Computed values

formula; symmetry; system; functional; volume [A^3/atom]; expt.
Pt4TeS3; I-42m, No. 121; -; PET-OMAD-S (machine-learned potential); 20.3; -
Ba2HfSnO6; Fm-3m, No. 225; -; GGA-PBEsol; 14.2; -
zinc-blende InP; F-43m, No. 216; at a pressure of 3 GPa; MACE-MPA-0+D3(BJ) (machine-learned potential); 25.0; InP (F-43m) at ambient pressure: volume = 25.27 Å³/atom (diffraction)
NiAs-type SnCu; -; -2.4% (0001) biaxial strain; PBE+D3(BJ)+SOC; 17.9; unstrained SnCu (P63/mmc): volume = 19.33 Å³/atom (diffraction)
hexagonal CsMgCl3; P63/mmc; -; r²SCAN; 28.6; -
La4Ga9Ge; Amm2; -; r²SCAN; 22.4; -
CoThS3; Cmcm, No. 63; -; r²SCAN; 19.7; -
KInSe2; I4/mcm, No. 140; -; LDA; 26.1; KInSe2 (C2/c): volume = 31.17 Å³/atom (diffraction)
MnTi2Cl6; P-31m; -; r²SCAN+U+rVV10; 22.9; -
Y2CuO5; I4/m, No. 87; treated as non-magnetic; r²SCAN+rVV10; 13.4; -
cubic diamond (C); -; -0.8% axial strain in the [001] direction; MEAM (force field); 5.6; unstrained C (Fd-3m): volume = 5.67 Å³/atom (303 K, diffraction)
Li2SiSe3; Cmc21; -; r²SCAN; 23.1; -
Rh3Te; P6_3/mmc, No. 194; -; GGA-PBE; 15.8; -
w-BN; P63mc; -; HSE; 5.8; BN (F-43m): volume = 5.91 Å³/atom (diffraction)
Sr(OH)2; Cmc2_1, No. 36; -; r²SCAN+rVV10; 11.7; -
VRuSi; F-43m, No. 216; -; rev-vdW-DF2; 15.5; -